Simulation summary

When SrBi2O6 (No. 162) is calculated with HSEsol, the theoretical smallest direct gap is 3.14 eV, the ρ is 7.16 g/cm3 and the energy relative to competing phases is 26 meV atom⁻¹.
When Li2GeO3 (No. 15) is calculated with HSE, the theoretical smallest direct gap is 6.65 eV and the theoretical band gap in the presence of spin-orbit coupling is 6.47 eV. Experiment gives Li2GeO3 (Cmc21) an optical gap of 6.0 eV. Experiment gives Li2GeO3 (phase not stated) an optical gap of 6.0 eV (approximate value, photoluminescence).
When 18H-SiC is calculated with HSE, the theoretical smallest direct gap is 4.12 eV and the theoretical band gap in the presence of spin-orbit coupling is 2.89 eV. Experiment gives SiC (2H, P63mc) a band gap of 3.3 eV (298 K, indirect, approximate). Experiment gives SiC (3C, F-43m) a smallest direct gap of 6.0 eV (298 K).
When Sr2SiSb4 (I-42d) is calculated with HSE, the theoretical smallest direct gap is 0.23 eV.
When C14H20N2O2S (P-1) is calculated with r2SCAN+rVV10, the theoretical smallest direct gap is 3.93 eV.
When CsBa2Ni2H11 (No. 139) is calculated with HSE, the theoretical smallest direct gap is 1.11 eV and the theoretical band gap in the presence of spin-orbit coupling is 1.11 eV.
When Ag3Mn(PO4)2 (P-1) is calculated with HSE, the theoretical smallest direct gap is 2.69 eV.
When Fr3Ag3Bi2 (No. 166) is calculated with r2SCAN+rVV10, the theoretical smallest direct gap is 1.53 eV, the theoretical band gap in the presence of spin-orbit coupling is 1.08 eV and the theoretical direct gap Eg,dir with spin-orbit coupling included is 1.39 eV.
We ran HSE on BaPd(SeO3)2 (No. 15) and found that its theoretical smallest direct gap is 3.72 eV and its theoretical band gap in the presence of spin-orbit coupling is 3.40 eV. When it is measured, the band gap is 2.15 eV (powder, diffuse reflectance absorption edge).
When MnF6 (No. 2) is calculated with r2SCAN+U, the theoretical smallest direct gap is 0.22 eV.
When NbH10C4OS2Cl3 (No. 1) is calculated with HSE, the theoretical smallest direct gap is 3.24 eV and the theoretical band gap in the presence of spin-orbit coupling is 3.16 eV.
We ran HSE on β-NbO(PO4) (No. 62) and found that its theoretical smallest direct gap is 3.76 eV.
We ran HSE on HgCdAsBr (No. 51) and found that its theoretical smallest direct gap is 2.03 eV and its theoretical band gap in the presence of spin-orbit coupling is 2.02 eV.
We ran r2SCAN0 on KPb2Cl5 (No. 14) (remark: it relaxed far from the starting structure) and found that its theoretical smallest direct gap is 5.76 eV. In experiments on it, the band gap is 4.79 eV (monoclinic).
We ran HSE on Ga2AlTe3 (No. 12) and found that its theoretical smallest direct gap is 1.97 eV, its theoretical band gap in the presence of spin-orbit coupling is 1.85 eV and its theoretical direct gap Eg,dir with spin-orbit coupling included is 1.90 eV.
When MnGa2TeO8 (No. 65) is calculated with HSE, the theoretical smallest direct gap is 3.03 eV and the theoretical band gap in the presence of spin-orbit coupling is 2.97 eV.
When MgZn3O4 (Cm) is calculated with HSE, the theoretical smallest direct gap is 3.10 eV. Experiment gives Mg0.25Zn0.75O (alloy, wurtzite, P63mc) a band gap of 3.8 eV (film, 300 K, optical absorption).
When Pb2SnAs2S6 (P-3) is calculated with HSE, the theoretical smallest direct gap is 1.74 eV, the theoretical band gap in the presence of spin-orbit coupling is 0.96 eV and the theoretical direct gap Eg,dir with spin-orbit coupling included is 1.45 eV.
When AlH5 (No. 10) is calculated with HSE, the theoretical smallest direct gap is 3.35 eV and the theoretical band gap in the presence of spin-orbit coupling is 3.29 eV.
When orthorhombic CaZrO3 (No. 62) is calculated with HSE, the theoretical smallest direct gap is 5.66 eV and the theoretical band gap in the presence of spin-orbit coupling is 5.65 eV.
We ran HSE on MgTi4Se8 (No. 12) and found that its theoretical smallest direct gap is 0.24 eV.
We ran r²SCAN on Cs2ZrTe3O12 (R-3m) and found that its theoretical smallest direct gap is 2.96 eV and its theoretical band gap in the presence of spin-orbit coupling is 2.49 eV.
When C4H8Br2CuN2O4 (No. 15) is calculated with HSE, the theoretical smallest direct gap is 3.02 eV.
We ran HSE on La2ZnPtO6 (R-3) and found that its theoretical smallest direct gap is 3.45 eV, its theoretical band gap in the presence of spin-orbit coupling is 3.46 eV and its theoretical direct gap Eg,dir with spin-orbit coupling included is 3.46 eV.
When NaSmP2S6 (No. 14) is calculated with RPBE (remark: 4f levels left out), the theoretical smallest direct gap is 2.72 eV.
When β′-MoO3 (P21/c) is calculated with HSE, the theoretical smallest direct gap is 2.83 eV. When MoO3 (orthorhombic alpha-MoO3, Pnma) is measured, the smallest direct gap is 3.2 eV (nanostructure, diffuse reflectance spectroscopy).
We ran HSE on CsGaO2 (No. 61) and found that its theoretical smallest direct gap is 4.98 eV and its theoretical band gap in the presence of spin-orbit coupling is 4.98 eV.
We ran HSE on C3H9N9O2 (No. 4) and found that its theoretical smallest direct gap is 4.55 eV and its theoretical band gap in the presence of spin-orbit coupling is 4.45 eV.
We ran HSE on La7CoBr12 (R-3) and found that its theoretical smallest direct gap is 0.58 eV.
When 2-MnP4 is calculated with DFT-LDA, the theoretical smallest direct gap is 0.62 eV. In the lab, MnP4 (monoclinic 8-layer (8L), C2/c) shows a band gap of 0.28 eV (single crystal, thermal gap, twice the resistivity activation energy, resistivity vs temperature).
We ran HSE on CdGaO(BO3) (No. 37) and found that its theoretical smallest direct gap is 4.28 eV.
We ran MS2 on orthorhombic Ag2SO4 (Fddd) and found that its theoretical smallest direct gap is 1.63 eV.